DFT results

rhombohedral AlVMo2O6 (space group R3) | r2SCAN+U (remark: the magnetic order is undecided) | largest site-resolved magnetic moment: 1.67 μ_B | saturation magnetic polarisation Js: 0.00 T | magnetic energy difference ΔE = E_other − EFM (lowest-energy other order): -232 meV per magnetic atom
monoclinic hexavanadium tridecaoxide (V6O13) (space group C2/m) | r2SCAN (remark: the magnetic order is undecided) | largest site-resolved magnetic moment: 0.75 μ_B | saturation magnetic polarisation Js: 0.22 T | unsigned degree of spin polarisation at EF: 100 % | magnetic energy difference ΔE = E_other − EFM (lowest-energy other order): 1 meV per magnetic atom
triclinic Fe5F14 (space group P-1) | r2SCAN+U | largest site-resolved magnetic moment: 4.05 μ_B | saturation magnetic polarisation Js: 0.20 T | magnetic energy difference ΔE = E_other − EFM (lowest-energy other order): -91 meV per magnetic atom
Mn3BiSb (space group P-6m2) | r2SCAN | largest site-resolved magnetic moment: 4.18 μ_B | saturation magnetic polarisation Js: 0.00 T | unsigned degree of spin polarisation at EF: 0.0 % | magnetic energy difference ΔE = E_other − EFM (lowest-energy other order): -34 meV per magnetic atom
monoclinic Cu4Mn5F18 (space group P21/c) | r2SCAN (remark: the magnetic order is undecided) | largest site-resolved magnetic moment: 4.13 μ_B | saturation magnetic polarisation Js: 0.74 T
monoclinic NiScO3 (space group C2/m) | r2SCAN+U | largest site-resolved magnetic moment: 1.91 μ_B | saturation magnetic polarisation Js: 0.00 T | magnetic energy difference ΔE = E_other − EFM (lowest-energy other order): -51.4 meV per magnetic atom
Ba2HfNbO6 (space group Fm-3m) | r2SCAN (remark: the magnetic order is undecided) | largest site-resolved magnetic moment: 0.18 μ_B | saturation magnetic polarisation Js: 0.00 T | unsigned degree of spin polarisation at EF: 0.0 % | magnetic energy difference ΔE = E_other − EFM (lowest-energy other order): -1 meV per magnetic atom
tetragonal LiMnS2 (space group I-42d) | r2SCAN | largest site-resolved magnetic moment: 3.65 μ_B | saturation magnetic polarisation Js: 0.57 T | unsigned degree of spin polarisation at EF: 100 % | magnetic energy difference ΔE = E_other − EFM (lowest-energy other order): 46 meV per magnetic atom
rhombohedral AgNiCl3 (space group R-3) | r2SCAN | largest site-resolved magnetic moment: 1.59 μ_B | saturation magnetic polarisation Js: 0.00 T | magnetic energy difference ΔE = E_other − EFM (lowest-energy other order): -2 meV per magnetic atom
orthorhombic Cr3CN (space group Cmcm) | r2SCAN (remark: the magnetic order is undecided) | largest site-resolved magnetic moment: 2.34 μ_B | saturation magnetic polarisation Js: 0.70 T | unsigned degree of spin polarisation at EF: 45 %
trigonal TlMnSe2 (space group P-3m1) | r2SCAN | largest site-resolved magnetic moment: 4.02 μ_B | saturation magnetic polarisation Js: 0.49 T | unsigned degree of spin polarisation at EF: 92 % | magnetic energy difference ΔE = E_other − EFM (lowest-energy other order): 72 meV per magnetic atom
orthorhombic KZnMnF6 (space group Fddd) | r2SCAN | largest site-resolved magnetic moment: 3.30 μ_B | saturation magnetic polarisation Js: 0.38 T | unsigned degree of spin polarisation at EF: 100 % | magnetic energy difference ΔE = E_other − EFM (lowest-energy other order): 26 meV per magnetic atom
hexagonal YMn6GaGe5 (space group P-6m2) | r2SCAN | largest site-resolved magnetic moment: 3.26 μ_B | saturation magnetic polarisation Js: 0.00 T | unsigned degree of spin polarisation at EF: 0.0 % | magnetic energy difference ΔE = E_other − EFM (lowest-energy other order): -35 meV per magnetic atom
tetragonal PaH2 (space group I4/mmm) | r2SCAN (remark: the magnetic order is undecided) | largest site-resolved magnetic moment: 0.25 μ_B | saturation magnetic polarisation Js: 0.14 T | unsigned degree of spin polarisation at EF: 10 % | magnetic energy difference ΔE = E_other − EFM (lowest-energy other order): 1 meV per magnetic atom
NaFeTi3O8 (space group Cm) | r2SCAN+U | largest site-resolved magnetic moment: 3.88 μ_B | saturation magnetic polarisation Js: 0.00 T | magnetic energy difference ΔE = E_other − EFM (lowest-energy other order): -94 meV per magnetic atom
tetragonal SrMnAsF (space group P4/nmm) | r2SCAN | largest site-resolved magnetic moment: 3.93 μ_B | saturation magnetic polarisation Js: 0.00 T | magnetic energy difference ΔE = E_other − EFM (lowest-energy other order): -478.8 meV per magnetic atom
UCoSi (space group Pnma) | r2SCAN (remark: the magnetic order is undecided) | largest site-resolved magnetic moment: 1.81 μ_B | saturation magnetic polarisation Js: 0.00 T | unsigned degree of spin polarisation at EF: 0.0 %
hexagonal FGaT (Fe3GaTe2) (space group P63/mmc) | PBE | largest site-resolved magnetic moment: 2.33 μ_B | saturation magnetic polarisation Js: 0.56 T | unsigned degree of spin polarisation at EF: 46 % | magnetic energy difference ΔE = E_other − EFM (lowest-energy other order): 1 meV per magnetic atom [experiment: ordered moment 1.68 μB (hexagonal layered van der Waals, for Fe, 3 K, vibrating sample magnetometry), saturation moment per atom 0.8403 μB (single crystal, 3 K, vibrating sample magnetometry)]
trigonal Ce2AsO2 (space group P-3m1) | r2SCAN | largest site-resolved magnetic moment: 0.54 μ_B | saturation magnetic polarisation Js: 0.00 T | unsigned degree of spin polarisation at EF: 0.0 % | magnetic energy difference ΔE = E_other − EFM (lowest-energy other order): -2 meV per magnetic atom
trigonal Ca6N (space group P-3m1) | r2SCAN+rVV10 | largest site-resolved magnetic moment: 0.04 μ_B | saturation magnetic polarisation Js: 0.01 T | unsigned degree of spin polarisation at EF: 11 %
VFeRh (space group I4mm) | r2SCAN | largest site-resolved magnetic moment: 2.87 μ_B | saturation magnetic polarisation Js: 0.00 T | unsigned degree of spin polarisation at EF: 0.0 %
Sr2Co2O5 (space group Cc) | r2SCAN | largest site-resolved magnetic moment: 2.84 μ_B | saturation magnetic polarisation Js: 0.77 T [experiment: SrCoO2.5 (Ima2): ordered moment 3.12 μB (for Co, give or take 0.13, the larger of two, on the octahedral site, at 10 K, by neutron diffraction, on a powder)]
monoclinic V2ClF5 (space group C2/m) | r2SCAN+rVV10 | largest site-resolved magnetic moment: 1.48 μ_B | saturation magnetic polarisation Js: 0.00 T | magnetic energy difference ΔE = E_other − EFM (lowest-energy other order): -17.3 meV per magnetic atom
tetragonal LaThSb (space group P4/nmm) | r2SCAN+rVV10 (remark: the magnetic order is undecided) | largest site-resolved magnetic moment: 0.10 μ_B | saturation magnetic polarisation Js: 0.03 T | unsigned degree of spin polarisation at EF: 41 % | magnetic energy difference ΔE = E_other − EFM (lowest-energy other order): 1.2 meV per magnetic atom
monoclinic NaMn2AlO6 (space group C2/m) | r2SCAN+rVV10 (remark: the magnetic order is undecided) | largest site-resolved magnetic moment: 2.54 μ_B | saturation magnetic polarisation Js: 0.61 T | magnetic energy difference ΔE = E_other − EFM (lowest-energy other order): 0.0 meV per magnetic atom
monoclinic Li2MnF5 (space group C2/c) | r2SCAN+U | largest site-resolved magnetic moment: 3.29 μ_B | saturation magnetic polarisation Js: 0.00 T | magnetic energy difference ΔE = E_other − EFM (lowest-energy other order): -9 meV per magnetic atom
calcite-type cobalt(II) carbonate | r2SCAN | largest site-resolved magnetic moment: 2.59 μ_B | saturation magnetic polarisation Js: 0.00 T | magnetic energy difference ΔE = E_other − EFM (lowest-energy other order): -10 meV per magnetic atom [experiment: saturation magnetisation 0.0603 T (in the basal plane, spontaneous weak ferromagnetic moment of canted antiferromagnet, not sublattice saturation)]
Pb2Cu2OF6 (space group P1) | r2SCAN | largest site-resolved magnetic moment: 0.79 μ_B | saturation magnetic polarisation Js: 0.07 T | magnetic energy difference ΔE = E_other − EFM (lowest-energy other order): -20.1 meV per magnetic atom
tetragonal cerium(III) oxyfluoride (CeOF) (space group P4/nmm) | r2SCAN | largest site-resolved magnetic moment: 0.92 μ_B | saturation magnetic polarisation Js: 0.25 T | magnetic energy difference ΔE = E_other − EFM (lowest-energy other order): 1 meV per magnetic atom
hexagonal KFeSiO4 (space group P63) | r2SCAN+U | largest site-resolved magnetic moment: 3.81 μ_B | saturation magnetic polarisation Js: 0.00 T | magnetic energy difference ΔE = E_other − EFM (lowest-energy other order): -9 meV per magnetic atom
rhombohedral Ba3Mn2MoO9 (space group R3m) | r2SCAN+U | largest site-resolved magnetic moment: 4.09 μ_B | saturation magnetic polarisation Js: 0.00 T | magnetic energy difference ΔE = E_other − EFM (lowest-energy other order): -55 meV per magnetic atom
NbI2Cl2 (space group Immm) | r2SCAN+rVV10 (remark: the magnetic order is undecided) | largest site-resolved magnetic moment: 0.27 μ_B | saturation magnetic polarisation Js: 0.00 T | unsigned degree of spin polarisation at EF: 0.0 % | magnetic energy difference ΔE = E_other − EFM (lowest-energy other order): -3 meV per magnetic atom